Computed values

| crystal | symmetry | system | method | remark | result | experiment |
|---|---|---|---|---|---|---|
| Ag2CdSnTe4 | I-42m | - | r2SCAN with spin–orbit coupling | The undoped crystal's own electrons and holes change the coefficient by 10 μV/K or more up to 10¹⁹ per cm³ at 300 K, up to 10¹⁹ at 600 K and up to 10²⁰ at 900 K, and the second set's often at heavier doping and lower temperature too. Those values, of which some even have their sign reversed, hang on the gap, and on giving electrons and holes the same relaxation time. r2SCAN usually makes a gap too narrow. HSE06 gives these bands a gap of 0.38 eV | Seebeck coefficient S (undoped, DOS scattering, 300 K) -46 μV/K; Seebeck coefficient S (undoped, DOS scattering, 600 K) -27 μV/K; Seebeck coefficient S (undoped, DOS scattering, 900 K) -23 μV/K | - |
| Ti4InSn | C2/m | - | r²SCAN | - | elastic modulus c11 206 GPa; elastic modulus c12 81.4 GPa; elastic modulus c13 59.4 GPa; elastic modulus c22 184 GPa; elastic modulus c23 99.5 GPa; elastic modulus c33 189 GPa | - |
| Mg3HgO4 | Cmmm | - | r2SCAN shifted to the HSE06 gap | - | refractive index n along [100] at λ = 589 nm 2.10; refractive index at 589 nm for light polarized along b 2.05; refractive index along the c axis at 589 nm 2.00 | - |
| BiInTe2 | R-3m | (10-11)-oriented surface, In termination above Te and, on the other side, Te termination above Bi | r2SCAN+rVV10 | - | γ_avg 0.45 J m⁻²; mean tensile surface stress τ (in-plane average) 0.5 N/m | - |
| 1T-VS2 | P-3m1 | - | r2SCAN+D4 | - | formation enthalpy -1.0 eV per atom | - |
| Ba2Ca(PO4)2 | C2/m | - | r²SCAN | - | shortest P–O bond length 1.54 angstrom; shortest Ca–O bond length 2.24 angstrom; shortest Ba–O bond length 2.75 angstrom | - |
| AsTe2 | C2/m | +1.5% shear strain between [001] and [010] | LDA | - | theoretical VBM–CBM gap 0.0 eV | - |
| Ti3Zn2Sn | P4/mmm | on the lattice of Ti3Zn2Ga | HSE06 | without LO-TO splitting | ω_max(Γ) 264 cm-1 | - |
| sodium tetrabromoaluminate | Pnma | - | r2SCAN+rVV10 | - | electron effective mass along the b axis 0.33 mₑ; me* along a 0.38 mₑ; effective electron mass in the c direction 0.40 mₑ | - |
| Re2SSeTe2 | R3m | - | r2SCAN+rVV10 | - | density of states within about 0.2 eV of the Fermi energy 0.537 states/eV per atom; spin polarisation in the vicinity of the Fermi level 69.40 %; Voigt–Reuss–Hill shear modulus 19.33 GPa; modulus of elasticity (Hill average) 51.11 GPa; elastic stiffness c11 100.8 GPa; elastic stiffness c12 58.80 GPa | - |
| La2Bi4O9 | P-3c1 | - | r²SCAN | - | formation enthalpy -2.0 eV per atom | - |
| Hf15WO32 | P1 | - | r²SCAN | - | atomic volume 11 Å^3/atom | - |
| YZrIr2Al | I-4m2 | - | HSE06 | - | lowest zone-centre optic mode frequency (negative when imaginary) 87.37 cm-1 | - |
| HZO | Pc | Al_Hf defect, an ordered alloy | r²SCAN | - | trap level Et − Ev (0/1-) 0.38 eV | - |
| Ca4SnS5 | I4 | 119Sn Mössbauer spectrum | r²SCAN | - | isomer shift at Sn nuclei (CaSnO3 or SnO2 standard) 3.98 mm/s; Sn Mössbauer ΔEQ 0.81 mm/s; electric field gradient Vzz at Sn -9.76 ×10²¹ V/m²; η of the EFG at Sn 0.00 | - |
| Hf2NbMn8Al | P3m1 | - | r²SCAN | - | crystal density 8.49 g/cm^3; formation energy with respect to competing phases 35 meV atom⁻¹; atomization energy per atom 4.19 eV per atom; density of states at the Fermi energy 0.73 per eV per atom | - |
| FeIr4 | I4/m | (101) surface, ending in half a plane of Fe over Ir | r²SCAN | - | mean of the two principal surface stresses (tension positive) 1.6 N/m | - |
| La5YAu4Hg2 | I4mm | - | WC | - | density of states within about 0.4 eV of the Fermi energy 0.963 states/eV per atom | - |
| P63/mcm Ti5Si3(0001) on P63/mmc Sm(0001) | - | - | r2SCAN+rVV10 | - | work per unit area to separate the interface into two free surfaces 2.84 J m⁻²; shortest film–substrate distance 2.84 angstrom; junction contact potential 1.05 eV | - |
| CoPt5 | P4/mmm | - | r²SCAN | - | Co-projected spin moment magnitude from a calculation with spin-orbit coupling 2.24 Bohr magnetons; net spin magnetic moment including spin–orbit interaction 3.50 μB per formula unit | - |
| Heusler Co2TiGe | - | - | r²SCAN | - | formation enthalpy -0.5 eV per atom | formation enthalpy = -237 kJ/mol (at 298 K, by direct synthesis calorimetry) |
| amorphous Al40O60 | - | P_Al defect, mean over sites | HSE06 | this method failed its lab check; a learned potential made the glass | trap level Et − Ev (2+/0) 3.16 eV; trap depth Ec − Et (2+/0) 2.30 eV | - |
| Li2CdSiS2Se2 | Fmm2 | - | HSE06 | - | median energy of optical transitions 7.421 eV | - |
| antifluorite magnesium silicide | - | - | vdW-DF3-opt2 | - | theoretical Eg^dir 1.90 eV | smallest direct gap = 2.1 eV (fluorite, Γ15 to Γ1 transition, from optical spectra) |
| La2YCu3O6 | C2/m | - | LDA | doubtful | electron band mass 0.63 mₑ | - |
| La5CuPb3 | P63/mcm | - | r²SCAN | - | net spin magnetic moment including spin–orbit interaction 1.87 μB per formula unit | - |
| CeBe13 | Fm-3c | - | r²SCAN | - | average partial charge on cerium by Bader partitioning 1.34 e; average partial charge on beryllium by Bader partitioning -0.10 e | - |
| Ag3GeF7 | Cm | - | r²SCAN | signs depend on the cell's orientation | ionic contribution to the Pockels coefficient r31 4.20 pm/V; ionic contribution to the Pockels coefficient r33 0.61 pm/V; ionic contribution to the Pockels coefficient r13 -0.38 pm/V; ionic contribution to the Pockels coefficient r51 -0.45 pm/V; ionic contribution to the Pockels coefficient r53 -0.32 pm/V; ionic contribution to the Pockels coefficient r23 -0.07 pm/V | - |
| SnSiSe3 | P21/c | Al_Si defect, in the growth that favours it most | r2SCAN+rVV10 with HSE06 band edges | further charges may be stable | defect formation energy with EF halfway between the VBM and CBM -0.26 eV | - |
| K2InCl4F | P4/mmm | - | r2SCAN+rVV10 | - | mean Bader basin volume V_Bader of K 21.4 Å^3; mean Bader basin volume V_Bader of In 12.4 Å^3; mean Bader basin volume V_Bader of Cl 32.8 Å^3; mean Bader basin volume V_Bader of F 15.4 Å^3 | - |
| LaNi2GaGe | P4/nmm | - | r²SCAN | - | formation enthalpy -0.7 eV per atom | - |
| nickel | P63/mmc | - | HSE06 | - | theoretical VBM–CBM gap 0.0 eV | Ni (phase not stated): band gap = 0 eV (a metal, no gap) |